AcN (space group No. 186)
functional: r2SCAN, harmonic, at constant volume
harmonic heat capacity at 298 K by r2SCAN: 44.0 J/(mol K)

IrZn (space group No. 187), element: Zn
functional: PBEsol, harmonic
ω_upper/ω_lower for the first phonon band gap (PBEsol, 1 if none): 1.07
phonon zero-point energy (ZPE) with the PBEsol functional: 27.7 meV per atom
harmonic lattice entropy at 298 K from PBEsol phonons: 70.8 J/(mol K)
isochoric heat capacity at T = 298 K from harmonic lattice dynamics (DFT-PBEsol): 47.6 J/(mol K)
PBEsol zinc phonon band center: 173 1/cm
Zn RMS thermal displacement per Cartesian direction at 298 K from PBEsol: 0.075 angstrom

CdZnSSe (space group No. 160)
functional: PET-OMAD-S (machine-learned potential)
lowest zone-center optical phonon frequency (negative if imaginary): 46.57 1/cm
directionally averaged linear coefficient of thermal expansion (CTE) at 300 K: 6.556 ppm/°C
mean Gruneisen parameter ⟨γ⟩ (300 K): 0.698
heat capacity C_p at 300 K: 94.32 J/(mol K)
entropy at 298.15 K: 146.40 J/(mol K)

NaAuTe (space group No. 62), element: Na
functional: r2SCAN+rVV10, harmonic, at constant volume
harmonic heat capacity at 298 K by r2SCAN: 73.2 J/(mol K)

Sr2Y2P3H (space group No. 166), temperature: 300
functional: PET-OMat, anharmonic (SCPH), at 300 K, on a structure that the potential relaxed and DFT didn't
equilibrium volume at 300 K (SCPH, MLIP): 24.90 Å³ per atom
S_vib (300 K, SCPH, MLIP): 240.0 J/(mol K)

AlBNP (space group No. 160)
functional: PET-OMAD-S (machine-learned potential)
entropy at 298.15 K: 44.84 J/(mol K)

NiH (space group No. 194)
functional: PBEsol, quasi-harmonic to first order, at constant pressure, with the electrons' part, if any
constant-pressure heat capacity at 300 K calculated with PBEsol: 36.0 J/(mol K)

AlB2-type ZrB2, under an applied pressure of 7.5 GPa
functional: PET-OMAD-S (machine-learned potential)
entropy at 298.15 K: 36.27 J/(mol K)
measured: ZrB2 (P6/mmm) at ambient pressure: standard entropy = 35.9 J/(mol K) (298 K)

RbIrTe2 (space group No. 166), temperature: 300
functional: self-consistent phonons (a learned potential corrected by r2SCAN+rVV10, on DFT's structure as the potential relaxed it when warm)
F_vib(300 K, SCPH, r2SCAN-corrected MLIP): -48.9 meV per atom
vibrational entropy at 300 K from SCPH with an r2SCAN-corrected machine-learning potential: 165.2 J/(mol K)
minimum T with no imaginary phonon modes (SCPH + r²SCAN-corrected MLIP): 0.0 K

Au2HfAl (space group No. 225)
functional: PBEsol, quasi-harmonic to first order, at constant pressure
constant-pressure heat capacity at 300 K calculated with PBEsol: 100.0 J/(mol K)

Nb3AsTe3 (space group P63/m)
functional: r2SCAN, harmonic, at constant volume
harmonic heat capacity at 298 K by r2SCAN: 165.2 J/(mol K)

Hf3IrAu2Al3 (space group P-62m), element: Au
functional: PBEsol, harmonic
ω_upper/ω_lower for the first phonon band gap (PBEsol, 1 if none): 1.68
phonon zero-point energy (ZPE) with the PBEsol functional: 31.4 meV per atom
harmonic lattice entropy at 298 K from PBEsol phonons: 312.3 J/(mol K)
PBEsol gold phonon band center: 108 1/cm
mean force constant of Au (PBEsol): 153 N/m
Au RMS thermal displacement per Cartesian direction at 0 K from PBEsol: 0.0296 angstrom

Ir, under an applied pressure of 4 GPa
functional: PET-OMAD-S (machine-learned potential)
directionally averaged linear coefficient of thermal expansion (CTE) at 300 K: 6.021 ppm/°C
mean Gruneisen parameter ⟨γ⟩ (300 K): 2.598
heat capacity C_p at 300 K: 24.16 J/(mol K)
entropy at 298.15 K: 33.69 J/(mol K)
measured: Ir (Fm-3m) at ambient pressure: Grüneisen parameter = 2.39; Ir (fcc, Fm-3m) at ambient pressure: linear thermal expansion coefficient = 6.5 10⁻⁶/K (293 to 373 K), heat capacity = 25 J/(mol K) (298 K), standard entropy = 36.4 J/(mol K) (298 K)

diamond (C)
functional: PET-OMAD-S (machine-learned potential)
directionally averaged linear coefficient of thermal expansion (CTE) at 300 K: 1.263 ppm/°C
mean Gruneisen parameter ⟨γ⟩ (300 K): 0.834
heat capacity C_p at 300 K: 6.519 J/(mol K)
entropy at 298.15 K: 2.455 J/(mol K)
measured: linear thermal expansion coefficient = 1 10⁻⁶/K (293 K, selected literature value), Grüneisen parameter = 1.1 (diamond, derived from expansion, compressibility and heat capacity), heat capacity = 6.13 J/(mol K) (diamond, 293 K, type IIa), standard entropy = 2.377 J/(mol K) (diamond, 298 K)

CsI (space group Fm-3m), temperature: 300
functional: PET-OMAD, anharmonic (SCPH), at 300 K (on a structure that the potential relaxed and DFT didn't)
equilibrium volume at 300 K (SCPH, MLIP): 57.84 Å³ per atom
S_vib (300 K, SCPH, MLIP): 129.0 J/(mol K)
measured: CsI (B2, Pm-3m): standard entropy = 123.1 J/(mol K) (298.15 K); CsI (Pm-3m): volume = 47.62 Å³/atom (diffraction)

wurtzite ZnS
functional: DFT-PBEsol
entropy at 298.15 K: 58.96 J/(mol K)
measured: ZnS (cubic (α), F-43m): standard entropy = 58 J/(mol K)

Tl2Cd2Te3 (space group No. 36)
functional: PET-MAD, harmonic, on a structure that the potential relaxed and DFT didn't
upper-to-lower edge frequency ratio of the lowest phonon band gap (machine-learning potential, 1 if no gap): 1
vibrational zero-point energy calculated with a machine learning force field: 14.3 meV per atom
S_vib (298 K, MLIP): 378.0 J/(mol K)

WZ InAs
functional: PET-OMAD-S (machine-learned potential)
lowest zone-center optical phonon frequency (negative if imaginary): 40.01 1/cm
directionally averaged linear coefficient of thermal expansion (CTE) at 300 K: 6.724 ppm/°C
in-plane (⊥ c) coefficient of linear thermal expansion at 300 K: 7.503 ppm/°C
linear thermal expansion coefficient parallel to the c axis at 300 K: 5.166 ppm/°C
mean Gruneisen parameter ⟨γ⟩ (300 K): 0.753
heat capacity C_p at 300 K: 47.86 J/(mol K)
measured: InAs (F-43m): linear thermal expansion coefficient = 5.3 10⁻⁶/K (298 K), linear thermal expansion coefficient = 4.52 10⁻⁶/K (300 K), linear thermal expansion coefficient = 5.2 10⁻⁶/K (300 K), Grüneisen parameter = 0.57 (high-temperature value, thermal expansion), heat capacity = 47.8 J/(mol K) (single crystal, 298 K)

Li3AcBi2 (space group No. 164)
functional: PBEsol, quasi-harmonic to first order, at constant pressure, with the electrons' part, if any
constant-pressure heat capacity at 300 K calculated with PBEsol: 142.8 J/(mol K)

NaCl-type CaTe
functional: PET-OMAD-S (machine-learned potential)
directionally averaged linear coefficient of thermal expansion (CTE) at 300 K: 13.69 ppm/°C
mean Gruneisen parameter ⟨γ⟩ (300 K): 1.306
heat capacity C_p at 300 K: 49.00 J/(mol K)
entropy at 298.15 K: 80.68 J/(mol K)
measured: standard entropy = 80.8 J/(mol K) (B1, 298.15 K)

NaBaOs4P4 (space group Cmmm)
functional: PBEsol, quasi-harmonic to first order, at constant pressure
constant-pressure heat capacity at 300 K calculated with PBEsol: 230 J/(mol K)

ordered Zr2.5Ti0.5Tc2 (space group No. 123)
functional: a learned potential, harmonic, at constant volume, on a structure that the potential relaxed and DFT didn't
harmonic vibrational heat capacity at T = 298 K using a machine-learning force field (MLFF): 118.5 J/(mol K)

LiWSbO6 (space group P-421m)
functional: a learned potential, harmonic, on a structure that the potential relaxed and DFT didn't
upper-to-lower edge frequency ratio of the lowest phonon band gap (machine-learning potential, 1 if no gap): 1.03
vibrational zero-point energy calculated with a machine learning force field: 77.1 meV per atom
S_vib (298 K, MLIP): 154.8 J/(mol K)

ordered Cd0.5Mg0.5S (space group No. 156)
functional: PET-OMAD-S (machine-learned potential)
lowest zone-center optical phonon frequency (negative if imaginary): 58.16 1/cm
directionally averaged linear coefficient of thermal expansion (CTE) at 300 K: 5.129 ppm/°C
in-plane (⊥ c) coefficient of linear thermal expansion at 300 K: 6.822 ppm/°C
linear thermal expansion coefficient parallel to the c axis at 300 K: 1.743 ppm/°C
mean Gruneisen parameter ⟨γ⟩ (300 K): 0.554
heat capacity C_p at 300 K: 45.38 J/(mol K)